Calculated properties

| Compound | Space group | Case | Functional | Average volume per atom [Å3/atom] | measured |
|---|---|---|---|---|---|
| cubic Rb₂NaRhF₆ | Fm3̄m, no. 225 | - | r2SCAN meta-GGA | 15 | volume 15.31 Å³/atom (diffraction) |
| B11 TiAg | P4/nmm, no. 129 | - | DFT (PBE) | 18 | TiAg (P4/mmm): volume 17.17 Å³/atom (diffraction) |
| SrCa5Pb3 | Imm2 | - | r2SCAN meta-GGA | 38 | - |
| monoclinic Rb₂KLuF₆ | - | - | r2SCAN meta-GGA | 19 | - |
| KCu4AsSe | R3m | - | DFT-LDA | 17 | - |
| FeCo2Ni3 | C2/m | - | DFT (PBEsol) | 11 | - |
| tetragonal RbPdH₂ | P4/mmm, no. 123 | - | r²SCAN+rVV10 | 15 | - |
| Mn2Au | P6222 | - | r2SCAN meta-GGA | 16 | Mn2Au (I4/mmm): volume 15.76 Å³/atom (diffraction) |
| orthorhombic LaAgOSe | Cmme, no. 67 | - | r2SCAN meta-GGA | 21 | - |
| hexagonal LiAg | P6̄m2, no. 187 | - | DFT (PBE) | 17 | LiAg (Pm-3m): volume 15.90 Å³/atom (diffraction) |
| CaRhSn2 | Cmcm | - | r2SCAN meta-GGA | 22 | - |
| orthorhombic RbK₂VO₄ | Ccc2, no. 37 | - | r2SCAN meta-GGA | 19 | - |
| tetragonal LaIrSi₃ | I4mm, no. 107 | +1% (001) biaxial strain | r2SCAN meta-GGA | 18 | unstrained LaIrSi3 (I4mm): volume 17.99 Å³/atom (diffraction) |
| wurtzite ZnS | P6₃mc, no. 186 | +0.75% (0001) biaxial strain | Stillinger-Weber (force field) | 20 | unstrained ZnS (P63mc): volume 19.81 Å³/atom (diffraction) |
| monoclinic Ni₂F₅ | C2/c, no. 15 | - | r²SCAN+U | 11 | - |
| SiGe | P-3m1 | +1% biaxial strain in the (0001) plane | PET-OMat-S (machine-learned potential) | 22 | - |
| hollandite KIr₄O₈ | I4/m, no. 87 | - | DFT (PBEsol) | 12 | volume 12.23 Å³/atom (110 K, diffraction) |
| PrPt3Hg5 | Amm2 | - | r2SCAN meta-GGA | 21 | - |
| NaScS2 | R-3m | - | r2SCAN meta-GGA | 20 | - |
| brucite MgH2O2 | P-3m1 | +2% biaxial strain in the (0001) plane | PBE+D3(BJ) | 8 | unstrained MgH2O2 (P-3m1): volume 8.15 Å³/atom (diffraction) |
| hexagonal NbBeGe | P6₃/mmc, no. 194 | - | r2SCAN meta-GGA | 14 | - |
| rhombohedral SnBrCl | R3̄, no. 148 | - | r²SCAN+rVV10 | 39 | - |
| half-Heusler ScNiSb | - | +1% (111) biaxial strain | PET-OMat-S (machine-learned potential) | 19 | - |
| Ac4P2H2TeS | R3m | - | optB86b-vdW | 26 | - |
| zincblende AlSb | - | - | DFT (PBEsol) | 29 | volume 28.86 Å³/atom (diffraction) |
| β-HgS | - | - | LAK | 28 | volume 25.05 Å³/atom (diffraction) |
| monoclinic Zr₂S₃ | C2/m, no. 12 | - | r2SCAN meta-GGA | 21 | - |
| rocksalt CaSe | - | - | DFT (PBEsol) | 25 | - |
| orthorhombic Sr₂Rh₂Ir₃B₄ | Fmmm, no. 69 | - | r2SCAN meta-GGA | 14 | - |
| rhombohedral IrCo | R3̄m, no. 166 | - | revPBE | 13 | - |
| hexagonal YNi₂Be₃ | P6/mmm, no. 191 | - | r²SCAN+rVV10 | 12 | - |
| TiSe2 | Pbcn | - | r2SCAN meta-GGA | 22 | TiSe2 (P-3m1): volume 21.60 Å³/atom (diffraction) |